First-principles data

* AgMgAsO4 (I-4), substitutional molybdenum on the arsenic site (MoAs), equilibrated with the crystal's decomposition phases: r²SCAN with HSE06 band edges (remark: further charges may be stable) formation energy with Fermi level at valence band top (charge +1) -1.00 eV
* KNa4Cu3Cl12 (Im-3): r2SCAN states at the Fermi level per eV per atom of its element (Cu 3d) 1.31, states at the Fermi level per eV per atom of its element (Cl 3p) 0.87
* PrRhGe2 (Cmcm), (001) surface: r2SCAN work function 3.99 eV
* epsilon carbide (Fe3C): r2SCAN log moment slope with log volume 0.85, hydrostatic bulk modulus 200 GPa [expt.: Fe3C (orthorhombic cementite, ferromagnetic, Pnma): bulk modulus 175 GPa (300 K, high-pressure X-ray powder diffraction)]
* Hf(SeO3)2 (P-3): r²SCAN+rVV10 bulk modulus 27 GPa
* ScPo (P6_3/mmc): r2SCAN spin polarisation of the current, negative for the minority spin 0.00 %, lowest plasma frequency of any direction 2.03 eV, highest plasma frequency of any direction 3.01 eV, resistivity times mean free path 28.2 10⁻¹⁶ Ω m², resistivity times mean free path, along the best axis 20.7 10⁻¹⁶ Ω m², resistivity times mean free path, along the worst axis 34.4 10⁻¹⁶ Ω m²
* TixIr1−xO2 (x = 0.875) (Pbca), substitutionally disordered alloy: r2SCAN formation energy -2.98 eV per atom
* NbCu4 (I4/m): PET-OMat-S (machine-learned potential) volume 13.2 Å³ per atom
* Ba2Ir3PdSb4 (P-4m2): r2SCAN electrons per atom (filled shells, Sb 5s) 1.6, band centre from the Fermi level (filled shells, Sb 5s) -9.94 eV, electrons per atom (filled shells, Sb 5p) 3.6, band centre from the Fermi level (filled shells, Sb 5p) -3.67 eV
* Cd4Te3Se (Pmm2): r2SCAN r2SCAN gap without the coupling 1.03 eV
* SrMgPd (P-62m): r2SCAN mean interband ε2 from 800 to 2500 nm 42
* Tl4PbTe3 (I4/mcm), temperature: 600, bands: hse06, doping: 21: Boltzmann transport at a constant relaxation time (r²SCAN's bands fitted to HSE06's, with spin-orbit coupling) peak power factor with holes at 600 K for 10 fs 18.8 μW/(cm K²), peak power factor with holes at 600 K for 10 fs along the best axis 40.4 μW/(cm K²), ratio of the best axis's peak power factor with holes at 600 K to the worst axis's at that doping 3.0